Cs₃PuS₃ [P1̄]
functional: r2SCAN+rVV10 shifted to the HSE06 gap
index of refraction at 25° to the b-axis for a wavelength of 589 nm: 1.86
RI at 589 nm (32° from the c axis): 1.90
refractive index at 589 nm for light polarized at 59° to a: 2.00

SrSn₃Te₄ [P4/mmm]
functional: hybrid DFT (HSE06)
electronic dielectric constant: 25.9
real part of the refractive index: 5.09
birefringence: 0.917
reflectivity below the band gap: 0.451
high-frequency polarizability α∞: 56.7 Å³ per formula unit

Pd₆InSb [P4/mmm]
functional: hybrid DFT (HSE06)
calculated band gap with SOC: 0.00 eV

PtAs [P6₃/mmc]
functional: DFT (r2SCAN)
mean atomic volume: 17.8 Å3/atom

Zn (0001)/Li₂SiO₃ (100)
functional: r2SCAN+rVV10
interfacial separation: 2.45 Å

MgPt₉Al₂ [P4/mmm], Cd_Al center, 1 of 8 replaced
functional: OFR2
density of states within about 0.4 eV of the Fermi energy: 0.672 states/eV per atom

Sc₃Pd₂AuIn₃ [P6̄2m]
functional: DFT (r2SCAN)
colour parameter L*: 80
CIELAB red-green coordinate a*: 2
color parameter b*: 11
CIE 1976 a,b chroma: 12

TiPdAg [I4mm]
functional: DFT (r2SCAN)
mean Bader basin volume V_Bader of Ti: 10.2 Å3
mean Bader basin volume V_Bader of Pd: 19.2 Å3
mean Bader basin volume V_Bader of Ag: 18.6 Å3

La2CoIrO6 [P21/c]
functional: PBEsol+U
electronic dielectric constant: 8.67
ionic dielectric constant: 13.3
real part of the refractive index: 2.94
birefringence: 0.326
reflectivity below the band gap: 0.243
high-frequency polarizability α∞: 21.2 Å³ per formula unit

FeSn₂(CN)₆ [P3̄], holes
functional: r2SCAN + spin-orbit coupling
Seebeck coefficient at 300 K and a carrier concentration of 1e+18 cm⁻³: 657 uV/K
Seebeck coefficient at 300 K and a carrier concentration of 1e+19 cm⁻³: 459 uV/K
Seebeck coefficient at 300 K and a carrier concentration of 1e+20 cm⁻³: 272 uV/K
Seebeck coefficient at 300 K and a carrier concentration of 1e+21 cm⁻³: 135 uV/K

Pm-3m TaIr3(110) on P63/mmc AgAlO2(10-10)
functional: r2SCAN+rVV10
minimum distance across the interface d_min: 1.94 Å
interface dipole: -0.56 eV

CoRu [Pmma], Sn in dilute solid solution
functional: DFT (r2SCAN)
remark: it replaces Ru; with a chemical potential of 0.0 eV for the replaced atom
ΔH_sol (elemental solute reference): 0.35 eV

MnCo5Al2 [P4/mmm]
functional: DFT (r2SCAN)
average energy of a set of vacancies: 1.57 eV

AgO [I4₁/a], negative charge carriers (e⁻)
functional: r2SCAN + spin-orbit coupling
remark: The undoped crystal's own electrons and holes change the coefficient by 10 μV/K or more up to 10¹⁹ per cm³ at 300 K, up to 10²⁰ at 600 K and up to 10²¹ at 900 K, and the second set's often at heavier doping and lower temperature too. Those values hang on the gap, and on giving electrons and holes the same relaxation time. r2SCAN usually makes a gap too narrow. HSE06 gives these bands a gap of 0.89 eV
Seebeck coefficient at 300 K and a carrier concentration of 1e+18 cm⁻³: -243 uV/K
Seebeck coefficient at 300 K and a carrier concentration of 1e+19 cm⁻³: -431 uV/K
Seebeck coefficient at 300 K and a carrier concentration of 1e+20 cm⁻³: -264 uV/K
Seebeck coefficient at 300 K and a carrier concentration of 1e+21 cm⁻³: -77 uV/K

PtTi4Al5 [P4/m], +2.4% uniaxial strain along [001], other dimensions held
functional: BLYP
density of states within about 0.2 eV of the Fermi energy: 0.622 states/eV per atom

SnSe [Fmm2], pressurized to 4 GPa
functional: rVV10
mean atomic volume: 27.1 Å3/atom
experimental value: SnSe (Fm-3m) at ambient pressure: volume 27.27 Å³/atom (diffraction)

HfZr2Co [Cmc21]
functional: DFT-LDA
remark: doubtful: it includes the strain energy of another functional's geometry
E_form: -0.24 eV/atom

FePtB₂ [Amm2], keeping the FeCoB₂ lattice
functional: AM05
magnetic moment per atom: 0.13 μB/atom

LaCuAl₄Ge₂ [R3̄m]
functional: DFT (r2SCAN)
average Bader charge of La: 1.47 e
average Bader charge of Cu: -3.23 e
average Bader charge of Al: 1.61 e
average Bader charge of Ge: -2.34 e

C₈H₂F₄Se₄ [C2/m], pressurized to 4.5 GPa
functional: HSE06+D3
mean atomic volume: 14.6 Å3/atom

Ti₂Fe₂Ir₂SnAl [P4̄m2], -3% uniaxial deformation along [110]
functional: MACE-MPA-0 (machine-learned potential)
mean atomic volume: 14.2 Å3/atom

Rb₂RuF₈ [C2/m]
functional: r2SCAN shifted to the HSE06 gap
direct optical absorption onset E_onset at 1 μm⁻¹: 3.52 eV
direct optical absorption onset E_onset at 10 μm⁻¹: 4.75 eV
absorption coefficient at 589 nm from direct transitions: 0.00 per μm

Y₃BiO₇ [P1̄], negative charge carriers (e⁻)
functional: r2SCAN + spin-orbit coupling
Seebeck coefficient at 900 K and a carrier concentration of 1e+18 cm⁻³: -622 uV/K
Seebeck coefficient at 900 K and a carrier concentration of 1e+19 cm⁻³: -424 uV/K
Seebeck coefficient at 900 K and a carrier concentration of 1e+20 cm⁻³: -233 uV/K
Seebeck coefficient at 900 K and a carrier concentration of 1e+21 cm⁻³: -75 uV/K

Ba₂Cd [I4/mmm]
functional: DFT (r2SCAN)
E_form: -0.27 eV/atom

CaGe₂O₅ [P1̄], (100) biaxial strain, ε = -2%
functional: DFT (PBEsol)
lowest optical-branch frequency at the BZ center (negative for an imaginary mode): 103.3 cm-1

LaNi₄Ge₂ [I4/mcm]
functional: DFT (r2SCAN)
lanthanum electric field gradient (Vzz): 19.9 ×10²¹ V/m²
lanthanum electric field gradient (EFG) asymmetry parameter: 0.00
magnitude of the La quadrupole coupling constant: 99.3 MHz
highest NQR transition frequency for La: 21.3 MHz
nickel electric field gradient (Vzz): -2.53 ×10²¹ V/m²
nickel electric field gradient (EFG) asymmetry parameter: 0.33

BaLaFe₂O₆ [P4/mmm]
functional: r2SCAN+U
NN Fe–O separation: 1.96 Å
NN La–O separation: 2.68 Å
NN Ba–O separation: 2.79 Å

TlGeSbI₆ [P312]
functional: SevenNet-0 (machine-learned potential)
E_form: -0.58 eV/atom

GeSi11C12 [P-4m2], (001) surface
functional: DFT (r2SCAN)
remark: may be polar
specific surface energy: 2.54 J/m²

C23H22BrN3O3 [P1]
functional: r2SCAN+rVV10
mean Bader basin volume V_Bader of C: 9.6 Å3
mean Bader basin volume V_Bader of H: 6.2 Å3
mean Bader basin volume V_Bader of O: 16.5 Å3
mean Bader basin volume V_Bader of N: 12.9 Å3
mean Bader basin volume V_Bader of Br: 37.5 Å3

Cs₂Ag₂ZrTe₄ [C222], at T = 300 K
functional: r2SCAN+rVV10
cubic force at classical thermal amplitudes (% of harmonic): 22
percent 4-phonon contribution to τ⁻¹ of heat-carrying phonons: 14
percentage contribution of tunneling to thermal conductivity: 9

WMoRu6 [P-3m1], neutral Mo-on-Ru antisite (next to 3 Mo, 8 Ru and 1 W), 48-atom cell, from the pure elements
functional: DFT (r2SCAN)
defect formation energy: 0.58 eV